Simulation summary

Formula, Space group, System, measured, Theory, Remark, Result
tetragonal cadmium gallium tin arsenide CdGa2SnAs4, "I-42m, No. 121", holes in the valence band, -, r²SCAN with spin–orbit coupling, "The undoped crystal's own electrons and holes change the coefficient by 10 μV/K or more up to 10¹⁹ per cm³ at 600 K and up to 10¹⁹ at 900 K, and the second set's often at heavier doping and lower temperature too. Those values, of which some even have their sign reversed, hang on the gap, and on giving electrons and holes the same relaxation time. r2SCAN usually makes a gap too narrow. HSE06 gives these bands a gap of 0.57 eV", Seebeck coefficient at 600 K (doping 1e+18 per cm³) 22 μV/K; Seebeck coefficient at 600 K (doping 1e+19 per cm³) 335 μV/K; Seebeck coefficient at 600 K (doping 1e+20 per cm³) 187 μV/K; Seebeck coefficient at 600 K (doping 1e+21 per cm³) 79 μV/K
orthorhombic Mn2O3F, "Amm2, No. 38", -, -, r²SCAN+U, -, net magnetic moment 0.00 μB/atom
tetragonal hafnium silicide Hf8Si, "I4/mmm, No. 139", -, -, r2SCAN, -, electrons outside the atoms per formula unit 0.03
monoclinic Nb-Mo compound NbMo, "C2/m, No. 12", -, -, MACE-MPA-0 (machine-learned potential), -, lowest optical phonon at the zone centre (negative if imaginary) 172.2 cm⁻¹
cubic Ti-Sn compound Ti3Sn, "Pm-3m, No. 221", "under biaxial strain of +1.6% in the (001) plane, other dimensions fixed", -, WC, -, theoretical band gap 0.00 eV
monoclinic iridium bismuth arsenide IrBiAs, "P21/c, No. 14", -, -, r2SCAN, -, elastic constant (C11) 231 GPa; elastic constant (C12) 74.8 GPa; elastic constant (C13) 73.0 GPa; elastic constant (C22) 286 GPa; elastic constant (C23) 66.6 GPa; elastic constant (C33) 240 GPa
Nb3Ru4Al, Cmmm, -, -, PBEsol, -, lowest optical phonon at the zone centre (negative if imaginary) 60.87 cm⁻¹
Ba2CaF8, C2/m, -, -, r2SCAN, -, mean Bader charge (Ba) 1.74 e; mean Bader charge (Ca) 1.70 e; mean Bader charge (F) -0.65 e
monoclinic As2Te3, "P21/m, No. 11", -, "As2Te3 (C2/m): formation enthalpy = -9 kcal/mol, or -0.0781 eV/atom (298 K)", r²SCAN+D4, -, formation energy 0.00 eV/atom
huntite-type TmAl3B4O12, -, holes in the valence band, -, HSE06, "The holes are so heavy that they may hop rather than move in bands, which the calculation assumes", Seebeck coefficient at 600 K (doping 1e+18 per cm³) 933 μV/K; Seebeck coefficient at 600 K (doping 1e+19 per cm³) 736 μV/K; Seebeck coefficient at 600 K (doping 1e+20 per cm³) 537 μV/K; Seebeck coefficient at 600 K (doping 1e+21 per cm³) 342 μV/K
beta-Si3N4, -, -, "electronic permittivity = 4, refractive index = 2.05 (β, at 589 nm, least principal value, depends strongly on additives or impurities)", HSE06, -, electronic permittivity 3.93; refractive index 1.98; birefringence 0.023; reflectance below the gap 0.109; electronic polarisability 8.59 Å³ per formula unit
tetragonal rubidium potassium iodide RbK2I2, "P4/nmm, No. 129", (113) facet, -, r²SCAN+rVV10, -, work function 1.93 eV
monoclinic barium nitride BaN, "C2/m, No. 12", 300 K, -, r²SCAN+rVV10, -, lattice thermal conductivity 2.4 W/(m K); isotopically pure lattice thermal conductivity 2.4 W/(m K); lattice thermal conductivity in 100 nm grains 1.8 W/(m K); lattice thermal diffusivity 1.5 mm²/s; isochoric heat capacity 1.55 MJ/(m³ K)
triclinic C22H32N6O6, "P-1, No. 2", -, -, r²SCAN with spin–orbit coupling, -, valence spin splitting 0.00 meV; valence spin splitting coefficient α 0.00 eV Å; conduction spin splitting 0.00 meV; conduction spin splitting coefficient α 0.00 eV Å
Nb3Co, Pm-3n, (111) surface, -, r2SCAN, "on (111), next to Nb", barrier to splitting gaseous CH4 in r2SCAN 0.246 eV; energy of CH4's fragments side by side in r2SCAN -0.73 eV; transition-state energy for splitting CH4 in r2SCAN 0.25 eV
CaAgSn2, Cmcm, 119Sn Mössbauer spectrum, -, r2SCAN, -, isomer shift against CaSnO3 or SnO2 (Sn) 2.27 mm/s; quadrupole splitting (Sn) 1.03 mm/s; field gradient Vzz (Sn) -10.9 ×10²¹ V/m²; field gradient's asymmetry (Sn) 0.95